Calculated properties

ordered GaP0.4As0.4Sb0.2 (I-4m2), at the lattice parameters of In5P2As2Sb
functional: SCAN
theoretical bandgap energy: 0.00 eV

weinschenkite (YPO4·2H2O)
functional: r2SCAN+rVV10
elastic constant C46: -2.8 GPa

Ba2ZnSbO6 (Fm-3m)
functional: DFT (PBEsol)
E_f: -2.01 eV per atom

CGe2LaW2 (P4/mmm)
functional: r2SCAN meta-GGA
Im ε_inter at ħω = 3 eV: 14
Im ε_inter at ħω = 5 eV: 10

F6HfSr (R-3m)
functional: HSE06 hybrid DFT
electron effective mass m*: 0.65 m0

BaCuGa4Pt2 (R-3m)
functional: r2SCAN meta-GGA
Ba 5d partial density of states at the Fermi level per eV per Ba atom: 0.60
Pt 5d partial density of states at the Fermi level per eV per Pt atom: 0.25
Cu 3d partial density of states at the Fermi level per eV per Cu atom: 0.13
Ga 4s partial density of states at the Fermi level per eV per Ga atom: 0.047
Ga 4p partial density of states at the Fermi level per eV per Ga atom: 0.38

O3SrTi (P2_1/m), (11-1) facet, O-terminated, with 2 O beneath, from the bulk band edges
functional: r2SCAN meta-GGA
surface ionization potential (IP): 6.41 eV
experiment: O3SrTi (cubic perovskite, Pm-3m): surface ionisation energy = 7.5 eV ((001) face, photoelectron spectroscopy)

Yb2FeS4 (Fd-3m)
functional: r2SCAN meta-GGA
avg. Bader vol. (Yb): 14.7 Å3
avg. Bader vol. (Fe): 12.9 Å3
avg. Bader vol. (S): 29.2 Å3

LiO12Ti2V3 (Cmcm)
functional: DFT (PBEsol)
theoretical density: 3.34 g/cm³
signed distance to the hull of all other phases (positive above): 38 meV atom⁻¹

Cd(0001)/fluorite-type CaF2(111) interface
functional: r2SCAN+rVV10
metal–substrate distance: 2.92 angstrom

ordered Ga0.5Al0.5P (R3m)
functional: r2SCAN meta-GGA
∂Pa/∂T at constant strain at room temperature: 1.2 MPa/K
compressive thermal stress along b per unit temperature rise in a fixed cell at room temperature: 1.2 MPa/K
compressive thermal stress along c per unit temperature rise in a fixed cell at room temperature: 1.1 MPa/K

P21/c Pd7Se2(100) on Fm-3m Li2O(111)
functional: r2SCAN+rVV10 with HSE06 band edges
remark: this method failed a lab check: a barrier's change between two metals on one substrate
electron Schottky barrier: 4.62 eV
hole Schottky barrier: 2.04 eV